First-principles data

[DFT (r2SCAN)] Ga6 S7 [P3m1, no. 156]: crystal density = 3.74 g/cm3, E_coh = 3.66 eV per atom
[HSEsol] Cs2PdCl4 [I4/mmm]: volume per atom = 36.5 A^3/atom; vs measured: Cs2PdCl4 (P4/mmm): volume = 36.76 Å³/atom (diffraction)
[DFT (PBEsol)] CdHgS2 [P3m1], at 4 GPa: lowest ω_opt(Γ) (< 0 if imaginary) = 21.72 cm⁻¹
[PET-OMat-S (machine-learned potential)] Mo1 P3 Ta1 W1 [P3m1, no. 156]: lowest ω_opt(Γ) (< 0 if imaginary) = 120.4 cm⁻¹
[r2SCAN] CdTe (dopant: As, doping density: 10^16.75/cm³, growth: 1000 °C at anion share 0.2): log₁₀ of the free-hole density nh in cm⁻³ = 17.68, acceptor transition level relative to the VBM = 0.0518 eV, log10 of the solid solubility limit in atoms/cm³ = 20.09, chemical potential excess over saturation = -1.34 eV
[DFT (r2SCAN)] K2Pd3Se4 [Fddd], no spin: volume per atom = 25.8 A^3/atom
[DFT (r2SCAN)] Br1 Cl1 Cs1 I1 Sn1 [P4/mmm, no. 123], [100] axis strained uniaxially by -1.2%: electron effective mass m* = 0.09 m₀
[DFT (r2SCAN)] P5 Pd9 Sr1 [P6_3/mmc, no. 194]: wavenumber of the softest optical phonon = 14 cm⁻¹, frequency of the highest optical mode at q = 0 neglecting LO–TO splitting = 430 cm⁻¹, vibrational frequency of strontium moving in phase with its own copies = 43 cm⁻¹
[DFT (PBEsol)] rock-salt barium telluride, pressure: 2 GPa: Voigt–Reuss–Hill shear modulus = 19.49 GPa, Hill-averaged Young's modulus = 50.44 GPa, elastic modulus C11 = 101.5 GPa, elastic modulus C12 = 10.52 GPa, elastic modulus C44 = 10.13 GPa
[DFT (PBE)] C1 Hf1 N1 Zr1 [P4/mmm, no. 123]: ΔEf = -1.49 eV per atom
[r2SCAN+rVV10] K1 Pb2 S3 Tl1 [C2, no. 5]: ΔEf = -0.72 eV per atom
[DFT-LDA] InTe [Fm-3m], at 3 GPa: average DOS within approximately ±0.2 eV of the Fermi level = 0.411 states/eV per atom, mean carrier speed at the Fermi energy = 11.16 10⁵ m/s
[DFT (r2SCAN)] Co2 Si2 U1 [I4/mmm, no. 139]: G = 96 GPa, elastic modulus = 239 GPa
[r2SCAN+rVV10] RhI3 [P-1]: ΔEf = -0.30 eV per atom; vs measured: RhI3 (C2/m): formation enthalpy = -40 kcal/mol, or -0.434 eV/atom (298 K)
[r2SCAN+rVV10] Au1 Ca1 [Cmcm, no. 63]: crystal density = 7.95 g/cm3, signed distance to the hull of all other phases (positive above) = -41 meV/atom, E_coh = 3.82 eV per atom, DOS at the Fermi level = 0.63 per eV per atom
[DFT (r2SCAN)] F2 Na1 O2 Ru1 [I4_1md, no. 109]: volume per atom = 11.6 A^3/atom
[r2SCAN+U] Li2MnSiO4 (lithium manganese silicate) [Cm, no. 8]: volume per atom = 10.6 A^3/atom; vs measured: Li2MnSiO4 (Pmn21): volume = 10.52 Å³/atom (295 K, diffraction)
[DFT (PBEsol)] ordered Sr0.25Ca0.75S [Pm-3m, no. 221]: volume per atom = 23.5 A^3/atom
[DFT (r2SCAN)] MnAs (manganese arsenide) [I4/mmm, no. 139]: ΔEf = -0.29 eV per atom; vs measured: MnAs (P63/mmc): formation enthalpy = -56.91 kJ/mol (powder)
[DFT (r2SCAN)] CsCl-type PtAl, without spin polarization: volume per atom = 14.4 A^3/atom
[DFT (r2SCAN)] LiBeBO3 [P-6c2]: volume per atom = 8.5 A^3/atom; vs measured: LiBeBO3 (P-1): volume = 8.54 Å³/atom (293 K, diffraction)
[r2SCAN, of the electrons alone, at long wavelengths] Li3TlF6 [P-3c1]: refractive index n = 1.534, double refraction = 0.046
[DFT (PBEsol)] CaF2-type platinum dialuminide, (110)-plane biaxial strain: +0.8%: average DOS within approximately ±0.2 eV of the Fermi level = 0.394 states/eV per atom, mean carrier speed at the Fermi energy = 9.861 10⁵ m/s, direction-averaged ωp = 7.978 eV, bulk resistivity × MFP, directional mean = 8.181 10⁻¹⁶ Ω m², total energy per atom referenced to zero strain = 1.286 meV/atom, average in-plane stress (tensile positive) = 1.443 GPa
[DFT-LDA] Cd2 Mg1 Se6 Zn3 [P31m, no. 157]: computed band gap Eg = 0.99 eV
[DFT (PBEsol)] B1 Ge2 V1 [P3m1, no. 156], (11-20) surface plane, 7.2 Å slab: computed band gap Eg = 0.00 eV
[r2SCAN+U] FeOCl [Pmm2]: largest local moment = 3.56 Bohr magnetons, net magnetization = 0.00 T, min(E_non-FM) − EFM = -299.5 meV per magnetic atom
[DFT (r2SCAN)] Ba2 Cs1 I2 P1 [P-6m2, no. 187], S substituting for I, 1/8 substitution: a-axis length = 4.717 Å, c-axis length = 13.58 Å, mean dopant–neighbour distance over the 6 closest atoms = 3.391 Å, change in average atomic volume = -2.052 %
[r2SCAN+U+rVV10, averaged at 300 K] CrOBr (chromium oxybromide) [Pmmn, no. 59]: avg. mh* = 1.07 m₀
[DFT (r2SCAN)] Cu1 K1 P1 [P6_3/mmc, no. 194]: ΔEf = -0.32 eV per atom
[r2SCAN+rVV10] K2Ti6O13 [C2/m]: computed smallest valence-to-conduction band separation at the same k-point = 3.14 eV
[MEAM (force field)] rock-salt titanium carbide, pressure: 3 GPa: volume per atom = 10.7 A^3/atom; vs measured: TiC (Fm-3m) at ambient pressure: volume = 10.13 Å³/atom (diffraction)
[DFT (r2SCAN)] Ir2 Si2 Sm3 [Cmcm, no. 63] (remark: 4f moments left out): magnetic moment per atom = 0.00 μB/atom